Simulation summary

With G0W0@r²SCAN, we obtain for rhombohedral RbGeCl3 (space group R3m) a minimum over k of E_c(k) − E_v(k) in r2SCAN-based G0W0 of 2.98 eV and an E_g,dir − E_g (G0W0 on r2SCAN) of 0.00 eV. In the lab, RbGeCl3 (P21/m) shows an optical gap of 3.9 eV (powder, UV-visible absorption edge).
Calculations on Mg5O4F2 (space group P-3m1) (start: r²SCAN) with G0W0@r²SCAN yield a minimum over k of E_c(k) − E_v(k) in r2SCAN-based G0W0 of 8.30 eV and an E_g,dir − E_g (G0W0 on r2SCAN) of 0.00 eV.
Calculations on monoclinic La2ZnTiO6 (space group P2_1/c) with G0W0@r²SCAN yield a minimum over k of E_c(k) − E_v(k) in r2SCAN-based G0W0 of 5.00 eV and an E_g,dir − E_g (G0W0 on r2SCAN) of 0.00 eV. Experimentally, La2ZnTiO6 (P21/c) has a band gap of 3.9 eV (powder, diffuse reflectance).
Calculations on monoclinic Ba2LaN2Cl (space group Pc) (start: r²SCAN) with G0W0@r²SCAN yield a minimum over k of E_c(k) − E_v(k) in r2SCAN-based G0W0 of 2.17 eV and an E_g,dir − E_g (G0W0 on r2SCAN) of 0.02 eV.
With G0W0@r²SCAN, we obtain for tetragonal NaBeP (space group P4/nmm) (start: r²SCAN) a minimum over k of E_c(k) − E_v(k) in r2SCAN-based G0W0 of 2.78 eV and an E_g,dir − E_g (G0W0 on r2SCAN) of 0.07 eV.
Calculations on LiBaPO4 (space group P31c) (start: r²SCAN) with G0W0@r²SCAN yield a minimum over k of E_c(k) − E_v(k) in r2SCAN-based G0W0 of 7.52 eV and an E_g,dir − E_g (G0W0 on r2SCAN) of 0.00 eV.
With G0W0@r²SCAN, we obtain for rhombohedral SrBi2Te4 (space group R-3m) (start: r²SCAN) a minimum over k of E_c(k) − E_v(k) in r2SCAN-based G0W0 of 1.42 eV and an E_g,dir − E_g (G0W0 on r2SCAN) of 0.00 eV.
Calculations on tetragonal LiInO2 (start: r²SCAN) with G0W0@r²SCAN yield a minimum over k of E_c(k) − E_v(k) in r2SCAN-based G0W0 of 4.57 eV and an E_g,dir − E_g (G0W0 on r2SCAN) of 0.65 eV.
With G0W0@r²SCAN, we obtain for trigonal SrMg2FeH8 (space group P-3m1) (start: r²SCAN) a minimum over k of E_c(k) − E_v(k) in r2SCAN-based G0W0 of 3.39 eV and an E_g,dir − E_g (G0W0 on r2SCAN) of 0.14 eV.
With G0W0@r²SCAN, we obtain for Zn3BeTe4 (space group P-43m) (start: r²SCAN) a minimum over k of E_c(k) − E_v(k) in r2SCAN-based G0W0 of 3.15 eV and an E_g,dir − E_g (G0W0 on r2SCAN) of 0.00 eV.
Calculations on orthorhombic LuYAl2O6 (space group Pmn2_1) with G0W0@r²SCAN yield a minimum over k of E_c(k) − E_v(k) in r2SCAN-based G0W0 of 8.75 eV and an E_g,dir − E_g (G0W0 on r2SCAN) of 0.05 eV.
Calculations on rhombohedral RbCaCl3 (space group R-3c) (start: r²SCAN) with G0W0@r²SCAN yield a minimum over k of E_c(k) − E_v(k) in r2SCAN-based G0W0 of 8.64 eV and an E_g,dir − E_g (G0W0 on r2SCAN) of 0.02 eV.
Calculations on monoclinic Hg3Cl2 (space group C2/m) (start: r²SCAN) with G0W0@r²SCAN yield a minimum over k of E_c(k) − E_v(k) in r2SCAN-based G0W0 of 2.67 eV and an E_g,dir − E_g (G0W0 on r2SCAN) of 0.31 eV.
Calculations on RuSi4P4 (space group P1) (start: r²SCAN) with G0W0@r²SCAN yield a minimum over k of E_c(k) − E_v(k) in r2SCAN-based G0W0 of 2.38 eV and an E_g,dir − E_g (G0W0 on r2SCAN) of 0.42 eV.
With G0W0@r²SCAN, we obtain for monoclinic Na3Sc(BO3)2 (space group P2_1/c) a minimum over k of E_c(k) − E_v(k) in r2SCAN-based G0W0 of 6.66 eV and an E_g,dir − E_g (G0W0 on r2SCAN) of 0.00 eV.
With G0W0@r²SCAN, we obtain for monoclinic LiAlSn2As4 (space group Pc) (start: r²SCAN) a minimum over k of E_c(k) − E_v(k) in r2SCAN-based G0W0 of 1.47 eV and an E_g,dir − E_g (G0W0 on r2SCAN) of 0.00 eV.
Calculations on GeSi2O6 (space group C2) with G0W0@r²SCAN yield a minimum over k of E_c(k) − E_v(k) in r2SCAN-based G0W0 of 8.75 eV and an E_g,dir − E_g (G0W0 on r2SCAN) of 0.21 eV.
Calculations on half-Heusler TiPdSn (start: r²SCAN) with G0W0@r²SCAN yield a minimum over k of E_c(k) − E_v(k) in r2SCAN-based G0W0 of 1.39 eV.
Calculations on tetragonal La2O2Te (space group I4/mmm) (start: r²SCAN) with G0W0@r²SCAN yield a minimum over k of E_c(k) − E_v(k) in r2SCAN-based G0W0 of 3.92 eV and an E_g,dir − E_g (G0W0 on r2SCAN) of 0.58 eV.
Calculations on GaAlAs2 (space group P3m1) with G0W0@r²SCAN yield a minimum over k of E_c(k) − E_v(k) in r2SCAN-based G0W0 of 2.01 eV and an E_g,dir − E_g (G0W0 on r2SCAN) of 0.00 eV.
With G0W0@r²SCAN, we obtain for tetragonal Ra2BaI6 (space group I4/mmm) (start: r²SCAN) a minimum over k of E_c(k) − E_v(k) in r2SCAN-based G0W0 of 5.76 eV and an E_g,dir − E_g (G0W0 on r2SCAN) of 0.01 eV.
Calculations on orthorhombic LiCaH3 (space group Pnma) with G0W0@r²SCAN yield a minimum over k of E_c(k) − E_v(k) in r2SCAN-based G0W0 of 5.10 eV and an E_g,dir − E_g (G0W0 on r2SCAN) of 0.00 eV.
Calculations on triclinic RbHSeO3 (space group P1) with G0W0@r²SCAN yield a minimum over k of E_c(k) − E_v(k) in r2SCAN-based G0W0 of 7.24 eV and an E_g,dir − E_g (G0W0 on r2SCAN) of 0.03 eV.
With G0W0@r²SCAN, we obtain for rhombohedral ordered Cs1.5Li1.5As (space group R-3m) (start: r²SCAN) a minimum over k of E_c(k) − E_v(k) in r2SCAN-based G0W0 of 2.55 eV and an E_g,dir − E_g (G0W0 on r2SCAN) of 0.37 eV.
With G0W0@r²SCAN, we obtain for cubic Rb2SiF6 (space group Fm-3m) a minimum over k of E_c(k) − E_v(k) in r2SCAN-based G0W0 of 12.70 eV and an E_g,dir − E_g (G0W0 on r2SCAN) of 0.00 eV.
Calculations on tetragonal BaMg3Te4 (space group I-42m) (start: r²SCAN) with G0W0@r²SCAN yield a minimum over k of E_c(k) − E_v(k) in r2SCAN-based G0W0 of 2.61 eV and an E_g,dir − E_g (G0W0 on r2SCAN) of 0.02 eV.
With G0W0@r²SCAN, we obtain for hexagonal K2Th2P3F (space group P-6m2) a minimum over k of E_c(k) − E_v(k) in r2SCAN-based G0W0 of 1.93 eV and an E_g,dir − E_g (G0W0 on r2SCAN) of 0.24 eV.
With G0W0@r²SCAN, we obtain for monoclinic (NF3)(BrF5) (space group Cm) (start: r²SCAN) a minimum over k of E_c(k) − E_v(k) in r2SCAN-based G0W0 of 8.82 eV and an E_g,dir − E_g (G0W0 on r2SCAN) of 0.00 eV.
Calculations on orthorhombic KClO2 (space group Cmcm) with G0W0@r²SCAN yield a minimum over k of E_c(k) − E_v(k) in r2SCAN-based G0W0 of 6.80 eV and an E_g,dir − E_g (G0W0 on r2SCAN) of 0.77 eV.
Calculations on cristobalite-like GeSe2 (space group I-42d) with G0W0@r²SCAN yield a minimum over k of E_c(k) − E_v(k) in r2SCAN-based G0W0 of 3.02 eV and an E_g,dir − E_g (G0W0 on r2SCAN) of 0.24 eV. Experiment gives GeSe2 (P21/c) a band gap of 2.5 eV (crystalline).
With G0W0@r²SCAN, we obtain for triclinic Sb3AsO6 (space group P-1) (start: r²SCAN) a minimum over k of E_c(k) − E_v(k) in r2SCAN-based G0W0 of 4.03 eV and an E_g,dir − E_g (G0W0 on r2SCAN) of 0.00 eV.